Simulation summary

With r2SCAN+rVV10, we obtain for K4Ag3Cl10 (space group I4/mmm, tetragonal) a formation enthalpy of -1.43 eV atom⁻¹.

Calculations on Nb2Ru (space group P-3m1) with MS0 yield a formation enthalpy of -0.30 eV atom⁻¹.

With DFT-r2SCAN, we obtain for Hf2CuAu3 (space group P4/nmm, tetragonal) a formation enthalpy of -0.46 eV atom⁻¹.

With r2SCAN+rVV10, we obtain for A15 niobium-germanium a formation enthalpy of -0.35 eV atom⁻¹.

With r2SCAN+U, we obtain for Ba7CoV6O21Cl4 (space group Cmcm, orthorhombic) a formation enthalpy of -2.83 eV atom⁻¹.

Calculations on TmNiAl (space group P-62m) with DFT-r2SCAN yield a formation enthalpy of -0.65 eV atom⁻¹.

Calculations on KGeP (space group P3m1) with RPA@r2SCAN yield a formation enthalpy of -0.35 eV atom⁻¹.

Calculations on FeCoPt6 (space group Fm-3m) with GAM yield a formation enthalpy of -0.14 eV atom⁻¹.

Calculations on In3AlN4 (space group I-42m) with r2SCAN+rVV10 yield a formation enthalpy of -0.50 eV atom⁻¹.

With DFT-r2SCAN, we obtain for YHfPtPd (space group F-43m) a formation enthalpy of -0.91 eV atom⁻¹.

Calculations on Sr8AgIn2 (space group C2/m) with DFT-r2SCAN yield a formation enthalpy of -0.27 eV atom⁻¹.

Calculations on Hf4GeSi (space group I422, tetragonal) with PET-MAD-S 1.6 (machine-learned potential) yield a formation enthalpy of -0.75 eV atom⁻¹.

Calculations on Co2ZrGe2 (space group I4/mmm) with DFT-HSE06 yield a formation enthalpy of -0.34 eV atom⁻¹.

With DFT-r2SCAN, we obtain for CsLiCN2 (space group P2/c, monoclinic) a formation enthalpy of -0.61 eV atom⁻¹.

With DFT-r2SCAN, we obtain for Sr2CeYCu2RuO10 (space group I4mm) a formation enthalpy of -2.41 eV atom⁻¹.

With DFT-PBEsol, we obtain for Co3SiAl2 (space group P4/mmm) a formation enthalpy of -0.63 eV atom⁻¹.

Calculations on AgZn2InSe4 (space group I-42m, tetragonal) with PBEsol+D3(BJ) yield a formation enthalpy of -0.38 eV atom⁻¹.

With SCAN+rVV10, we obtain for Hf3VCN3 (space group Pmmm, orthorhombic) (remark: doubtful: it includes the strain energy of another functional's geometry) a formation enthalpy of -1.67 eV atom⁻¹.

Calculations on Cu2AlBS4 (space group I-4, tetragonal) with DFT-HSE06 yield a formation enthalpy of -0.71 eV atom⁻¹.

Calculations on A15 Mo3Pt with LAK (remark: doubtful: it includes the strain energy of another functional's geometry) yield a formation enthalpy of -0.08 eV atom⁻¹.

Calculations on C5H12BaCl2O11P2 (space group C2/m) with r2SCAN+rVV10 yield a formation enthalpy of -1.18 eV atom⁻¹.

Calculations on 1T-iron(II) iodide with rVV10 yield a formation enthalpy of -0.05 eV atom⁻¹. In experiments on it, the formation enthalpy is -25 kcal/mol (298 K).

Calculations on black orthorhombic cesium lead iodide with DFT-PBE yield a formation enthalpy of -1.04 eV atom⁻¹. Experimentally, CsPbI3 (Pnma) has a formation enthalpy of -538.9 kJ/mol (solution calorimetry in DMSO).

With r2SCAN+rVV10, we obtain for Na2MgZr2Te6 (space group C2/m, monoclinic) a formation enthalpy of -1.07 eV atom⁻¹.

With DFT-PBEsol, we obtain for rocksalt scandium phosphide (space group Fm-3m, cubic) a formation enthalpy of -1.56 eV atom⁻¹. Experimentally, it has a formation enthalpy of -343 kJ/mol, or -1.78 eV/atom (298 K, Knudsen effusion at 1767-2209 K).

Calculations on Cu2GeTe3 (space group Cm) (Cm order) with DFT-r2SCAN yield a formation enthalpy of -0.08 eV atom⁻¹. As measured, Cu2GeTe3 (phase not stated) has a formation enthalpy of -0.159 eV/atom (298 K, EMF).

Calculations on CsTa3O6(SeO3)2 (space group P-3m1) with DFT-r2SCAN yield a formation enthalpy of -2.32 eV atom⁻¹.

Calculations on RbCuFCl2 (space group I4/mcm, tetragonal) with DFT-r2SCAN yield a formation enthalpy of -1.65 eV atom⁻¹.

Calculations on HfCo2Ni2In3 (space group P-4m2, tetragonal) with MACE-MPA-0 (machine-learned potential) yield a formation enthalpy of -0.15 eV atom⁻¹.

With r2SCAN+U, we obtain for CsMo(AsO4)2 (space group P-1, triclinic) a formation enthalpy of -1.70 eV atom⁻¹.

With DFT-r2SCAN, we obtain for Nb4Cr5MnFe2 (space group Amm2, orthorhombic) a formation enthalpy of 0.12 eV atom⁻¹.

With DFT-r2SCAN, we obtain for CsCl-type ScMg a formation enthalpy of -0.04 eV atom⁻¹.